Computed values

At the r2SCAN+rVV10 level, cubic ReTeS in F-43m (temperature: 300) shows a lattice contribution to the c-axis thermal conductivity at 300 K from Boltzmann transport theory at the r2SCAN level of 13.09 W/m-K. According to r2SCAN+U and HSE06, Pb3Fe2F12 in P-1 has a clamped-ion dielectric permittivity ε(∞) of 2.97, a phonon contribution to the static permittivity of 19.0, a n of 1.72, a birefringence Δn of 0.031, a normal-incidence reflectivity from ε∞ of 0.071 and an electronic polarizability of 22.7 Å³ per formula unit. According to HSE06, La_Ca in monoclinic ScAgCaS3 in P21/m has a trap level Et − Ev (+/0) of 1.54 eV and a trap depth Ec − Et (+/0) of 0.02 eV. At the r2SCAN+rVV10 level, monoclinic Nb5Sr4O15 in C2/m shows a calculated bandgap energy of 0.00 eV. Experiment gives CsCl (Pm-3m) a highest zone-centre phonon of 101 cm⁻¹ (film, far-infrared transmission). At the r2SCAN+rVV10 level, B1 CsCl (remark: without LO-TO splitting) shows an ω_max(Γ) of 110 cm^-1. At the r2SCAN level, orthorhombic Al3Ga2Y3 in Cmcm shows an average volume per atom of 21.5 Å^3/atom. At the r2SCAN+rVV10 level, hexagonal VS2 in P63mc shows a crystal density of 3.57 g/cm^3. According to r2SCAN+SOC, He_i^× in orthorhombic CuIr2Sc3 in Cmmm (24-atom supercell, referenced to the pure elements) (remark: doubtful: it includes the strain energy of another functional's geometry) has a defect formation enthalpy ΔHf of 2.48 eV. According to r2SCAN, Ba3AlO4 in Pnma (remark: without LO-TO splitting) has an ω_max(Γ) of 749 cm^-1. At the r2SCAN level, monoclinic Al7Au4Ca3 in C2/m shows a n(Au 5d) per atom summed over filled states of 9.6, an occupied Au 5d band center relative to the Fermi level of -5.65 eV, a n(Al 3p) per atom summed over filled states of 2.5 and an occupied Al 3p band center relative to the Fermi level of -3.30 eV. At the r2SCAN+rVV10 shifted to the HSE06 gap level, rhombohedral GaIn2YBr6 in R3 shows a zero-frequency electronic refractive index of 2.11, a clamped-ion dielectric permittivity ε(∞) of 4.47, an optical constant n at 589 nm of 2.22, a long-wavelength birefringence of 0.069, a birefringence at 589 nm of 0.081 and an Abbe number (νd) of 14. At the r2SCAN level, tetragonal Ag4Mg8Y in I4/mmm shows an unscreened Drude plasma energy of 4.58 eV, a smallest eigenvalue of the unscreened plasma frequency tensor of 4.47 eV, an energy of the lowest plasmon mode of 9.35 eV, a quasi-static Q_LSPR (−ε1/ε2) at 633 nm of 0.88, a solar absorptance of an opaque sample of 25 % and a T_lum (film thickness 10 nm) of 33 %.